Computed values

formula	space group	system	observed	theory	V/N [Å³/atom]
La15YMo8O48	No. 8	-	-	HSE06	16
LiDyO2	P21/c	-	volume = 13.18 Å³/atom (diffraction)	r2SCAN	13
YInF6	R-3	-	-	PET-MAD-S 1.6 (machine-learned potential)	18
Ti4ZnGa3	No. 69	-	-	r2SCAN	15
L12 ZrAl3	Pm-3m	-	ZrAl3 (I4/mmm): volume = 17.26 Å³/atom (diffraction)	SevenNet-0 (machine-learned potential)	17
NaOCN	No. 160	-	volume = 13.93 Å³/atom (diffraction)	r2SCAN	14
Ti2TaW3	P3m1	-	-	r²SCAN+D3(BJ)+SOC	16
TiPtGeSi	No. 31	-	-	r2SCAN	16
MgHfAs2	No. 12	-	-	LDA	20
Hf2MoTl	No. 225	-	-	r2SCAN	20
Ge3Si3C2	Pm	+1.5% biaxial strain in the (001) plane	-	PBEsol	16
YLuNb2O8	C2	-	-	PBEsol	12
Re3B	No. 63	-	volume = 12.21 Å³/atom (diffraction)	r²SCAN0	12
Na2LaScSeS3	No. 6	+2% biaxial strain parallel to (010)	-	r²SCAN+rVV10	24
W2MoNi	Fm-3m	-	-	EAM (force field)	15
V3WTi2C6	No. 164	-	-	PET-OMAD-S (machine-learned potential)	9
ordered Cd0.5Zn0.5Te	No. 122	-	-	r2SCAN	31
Ta4NiPt	No. 124	-	-	r2SCAN	17
ordered Cs0.2K0.8Cl	No. 71	-	-	r²SCAN+rVV10	33
CdZn2STe2	No. 119	+3% [001] uniaxial strain	-	r2SCAN	28
AgFeSeO4	No. 74	-	-	r²SCAN+U+rVV10	13
Y3Sc	No. 44	-	-	r2SCAN	31
C28H20Fe2N4O20Sr	No. 2	-	-	r²SCAN+rVV10	10
Ga2SbS4	No. 87	-	-	MACE-MPA-0 (machine-learned potential)	26
Li2HgPbO4	No. 121	-	-	HSE06	13
TaHSeS	No. 160	-	-	r²SCAN+rVV10	16
SrRhAl6	No. 123	-	-	r2SCAN	20
TiMnIrGe	No. 216	-	-	vdW-DF3-opt1	13
FeNiB	P4/nbm	-	-	r2SCAN	9
FrAu2CuSe2	No. 12	-	-	r2SCAN	32
C20H20N4O18Tb2	No. 2	-	-	r²SCAN+rVV10	9
Ca2SnTe3	No. 71	-2% [010] uniaxial strain	-	LDA	30